First-principles data

[hybrid DFT (HSE06)] pyrite-type RuS₂ (Pa3̄), based on the r2SCAN crystal structure: computed minimum direct energy gap = 2.12 eV [experimental value: smallest direct gap = 1.85 eV]
[hybrid DFT (HSE06)] SiO2 (Ama2): computed minimum direct energy gap = 7.56 eV, computed band gap including spin-orbit coupling = 7.56 eV [experimental value: SiO2 (P42/mnm): optical gap = 8.75 eV (single crystal, 290 K, optical absorption threshold); SiO2 (hexagonal, P3121): band gap = 8.9 eV (direct)]
[hybrid DFT (HSE06)] Bi₄Cu₃ThLaBa (Cc): computed minimum direct energy gap = 0.69 eV
[hybrid DFT (HSE06)] ScYGe₂O₇ (C2): computed minimum direct energy gap = 5.95 eV, computed band gap including spin-orbit coupling = 5.95 eV
[r2SCAN+rVV10] Cs₂RbI₃ (cesium rubidium iodide) (P3̄m1): computed minimum direct energy gap = 4.42 eV, computed band gap including spin-orbit coupling = 4.11 eV
[hybrid DFT (HSE06)] Rb₂Mg₃S₄ (rubidium magnesium sulfide) (Ibam): computed minimum direct energy gap = 4.42 eV, computed band gap including spin-orbit coupling = 4.31 eV
[hybrid DFT (HSE06)] Ac₂H₂TeSe (P3̄m1): computed minimum direct energy gap = 2.90 eV, computed band gap including spin-orbit coupling = 2.65 eV, computed smallest direct gap including spin–orbit coupling (SOC) = 2.65 eV
[hybrid DFT (HSE06)] CuSb₃P₆O₂₄ (R3): computed minimum direct energy gap = 3.00 eV, computed band gap including spin-orbit coupling = 2.98 eV
[hybrid DFT (HSE06)] TaSr₃As₃O (Pnma): computed minimum direct energy gap = 1.90 eV, computed band gap including spin-orbit coupling = 1.83 eV, computed smallest direct gap including spin–orbit coupling (SOC) = 1.87 eV
[HSE06+D3] ZnCr2O4 (Fd-3m): computed minimum direct energy gap = 4.62 eV
[r2SCAN+U] Cu₂YSrBaTlO₇ (Pm): computed minimum direct energy gap = 1.33 eV, computed band gap including spin-orbit coupling = 1.01 eV
[r2SCAN+rVV10] Rb₃InBr₆ (rubidium indium bromide) (P2₁/c): computed minimum direct energy gap = 3.51 eV
[hybrid DFT (HSE06)] Ba2GdBiO6 (C2/m): computed minimum direct energy gap = 3.66 eV, computed band gap including spin-orbit coupling = 3.60 eV
[hybrid DFT (HSE06)] OsBr₃Cl₂ (P1̄): computed minimum direct energy gap = 1.49 eV
[r2SCAN+rVV10] H₂TeCl₆ (C2/c): computed minimum direct energy gap = 3.22 eV, computed band gap including spin-orbit coupling = 2.96 eV
[GW (G0W0@r2SCAN)] BaZn₂O₃ (barium zinc oxide) (Immm): computed minimum direct energy gap = 4.11 eV, quasi-particle pole strength at the valence band top = 0.77, CBM quasiparticle weight Z = 0.83, computed band gap including spin-orbit coupling = 3.54 eV, computed smallest direct gap including spin–orbit coupling (SOC) = 4.10 eV
[DFT (r2SCAN)] Na3PaF8 (I4/mmm): computed minimum direct energy gap = 4.96 eV, computed band gap including spin-orbit coupling = 4.73 eV
[hybrid DFT (HSE06)] Ba₂MgMo₄P₈O₂₈ (P1): computed minimum direct energy gap = 2.77 eV
[hybrid DFT (HSE06)] LaTiO2N (I212121): computed minimum direct energy gap = 2.32 eV, computed band gap including spin-orbit coupling = 2.28 eV
[r2SCAN+rVV10] K2Li2NpTe4 (C2/m): computed minimum direct energy gap = 0.99 eV, computed band gap including spin-orbit coupling = 0.74 eV
[r2SCAN+U] LaFeO2(O2) (P-1): computed minimum direct energy gap = 2.26 eV
[hybrid DFT (HSE06)] orthorhombic Ba2SiO4 (Pnma): computed minimum direct energy gap = 6.42 eV, computed band gap including spin-orbit coupling = 6.42 eV
[hybrid DFT (HSE06)] Zn₂HgK₂GeTe₆ (C2/c): computed minimum direct energy gap = 0.95 eV
[hybrid DFT (HSE06)] FeKRb₂OF₅ (I4mm): computed minimum direct energy gap = 3.74 eV